1. NiAs-type TiSb (P63/mmc): DFT (r2SCAN) zero-point volume expansion 0.40 % of volume, average atomic volume at 300 K 22.26 Å³ per atom, crystal density (300 K) 6.33 g/cm3, static bulk modulus 92 GPa, B(0 K) 91 GPa, B(300 K) 89 GPa; vs experiment: volume 22.91 Å³/atom (diffraction)